Simulation summary

Calculations on BeNaKCl4 (P21/m, no. 11) with r2SCAN+rVV10 yield a Bader volume averaged over K sites of 21.0 Å3, a Bader volume averaged over Na sites of 9.5 Å3, a Bader volume averaged over Be sites of 1.8 Å3 and a Bader volume averaged over Cl sites of 32.7 Å3.
Calculations on NpO2Cl (P21/m, no. 11) with HSE06 yield a calculated band gap of 2.89 eV.
Calculations on InCuLa2S5 (Cmc21, no. 36) (evaluated at temperature T = 300 K) with r2SCAN yield an a-axis phonon thermal conductivity κph of 2.5 W/m·K, a b-axis lattice thermal conductivity of 1.7 W/m·K and a κL,c of 1.8 W/m·K.
Calculations on V2SnBaO7 (Pc, no. 7) with r2SCAN+rVV10 yield a formation energy per atom of -2.62 eV atom⁻¹.
Calculations on Al3CoSc3Ge2 (P-62m, no. 189) with r2SCAN yield a number of electrons in occupied 4s states per Ge atom of 1.3, an occupied Ge 4s band center relative to the Fermi level of -9.45 eV, a number of electrons in occupied 4p states per Ge atom of 3.2 and an occupied Ge 4p band center relative to the Fermi level of -3.37 eV.
Calculations on B8O (Pm, no. 6) with r2SCAN yield an rms vibrational amplitude of boron along a single axis at T = 0 K of 0.049 Å and an rms vibrational amplitude of oxygen along a single axis at T = 0 K of 0.046 Å.
Calculations on CuY2RbS4 (Cmcm, no. 63) with r2SCAN+rVV10, without spin-orbit coupling, at 300 K yield an electron DOS mass of 0.90 m_e and a valence-band DOS effective mass of 1.28 m_e.
Calculations on AgCuMg2Cs2Se4 (C2/m, no. 12) with r2SCAN yield a volume of 29.7 Å3/atom.
With r2SCAN, we obtain for WScC2 (R-3m, no. 166) an electric field gradient Vzz at C of -0.55 ×10²¹ V/m² and a ηQ(C) of 0.00.
Calculations on LaMg11Pt (C2/m) with r2SCAN yield a formation energy per atom of -0.23 eV atom⁻¹.
Calculations on V3Nb3C2N4 (P3m1, no. 156) with HSE06 yield a formation energy per atom of -0.88 eV atom⁻¹.
Calculations on ZrGaF5 (P21/c, no. 14) with r2SCAN yield an ωLO,max of 593 1/cm.
Calculations on ScRu5Ga6 (Immm) with r2SCAN yield a worst-axis ρ0λ of 26.5 ×10⁻¹⁶ Ω m².
Calculations on InBi3S6 (R3m, no. 160) with r2SCAN + SOC (remark: The undoped crystal's own electrons and holes change the coefficient by 10 μV/K or more up to 10¹⁸ per cm³ at 600 K and up to 10¹⁹ at 900 K, and the second set's often at heavier doping and lower temperature too. Those values, of which some even have their sign reversed, hang on the gap, and on giving electrons and holes the same relaxation time. r2SCAN usually makes a gap too narrow. HSE06 gives these bands a gap of 0.81 eV) yield an electrical conductivity per relaxation time σ/τ of the undoped material at room temperature of 1.5e-05 ×10¹⁸ per Ω m s, an electrical conductivity per relaxation time σ/τ of the undoped material at 600 K of 0.012 ×10¹⁸ per Ω m s and an electrical conductivity per relaxation time σ/τ of the undoped material at 900 K of 0.15 ×10¹⁸ per Ω m s.
Calculations on AgInCr2O8·2H2O (P-1) with r2SCAN yield a hull distance of 0.0 meV atom⁻¹, an atomization energy per atom of 4.21 eV atom⁻¹ and a D_calc of 4.03 g/cm^3.
Calculations on a substitutional N impurity at the Te site (N_Te) in ScYRb2Te4 (P2/m, no. 10) (on the 2m position with fractional coordinates 0.24, 0, 0.7) with DD-RSH-CAM (remark: further charges may be stable) yield a (+/-) CTL above the VBM of 0.13 eV and a (+/-) CTL below the CBM of 2.06 eV.
With r2SCAN, we obtain for Ga13Nb5 (Cmmm, no. 65) a reflectance at a wavelength of 450 nm of 51 %, a reflectance at a wavelength of 550 nm of 48 %, a reflectance at a wavelength of 633 nm of 50 % and a reflectance at a wavelength of 650 nm of 50 %.
With HISS, we obtain for InNi2PdSb (P3m1, no. 156) an electronic density of states near the Fermi level (within about 0.2 eV) of 0.351 states/eV per atom.
Calculations on Ag3SmSe3 (R-3, no. 148) with r2SCAN+rVV10 yield a D_calc of 7.15 g/cm^3 and a decomposition energy ΔEd (compound minus competing phases) of 30 meV atom⁻¹.
Calculations on antifluorite Mg2Ge (Fm-3m) with vdW-DF-cx yield an isotropic shear modulus of 44.5 GPa, an isotropic Young's modulus of 103 GPa, a ν_iso of 0.164, a stiffness matrix element C11 of 112 GPa, a stiffness matrix element C12 of 20.9 GPa and a stiffness matrix element C13 of 20.9 GPa. Measurements on it find a shear modulus of 46.8 GPa (Voigt average from measured stiffnesses), a C11 of 117.9 GPa (sound velocities) and a C12 of 23 GPa.
Calculations on PdFeHf4 (P4/mcc, no. 124) with r2SCAN yield an electronic density of states N(EF) with SO coupling of 1.03 per eV per atom.
Calculations on a Ta monovacancy (V_Ta) in alumotantite (TaAlO4) with r2SCAN with HSE06 band edges yield an emission bandwidth at room temperature for electron capture by a center of charge -4 of 0.88 eV.
Calculations on MnGe (P213) (+2% biaxial strain in the (111) plane) with PBEsol yield a volume of 13.1 Å3/atom.
With r2SCAN with HSE06 band edges, we obtain for a Hg-on-Zn antisite (Hg_Zn) in ordered Hg0.5Zn0.5S (Pmn21, no. 31) (at the chemical potential limit most favorable to the defect) a ΔEf(q = 0) with the Fermi energy at the VBM of 0.09 eV.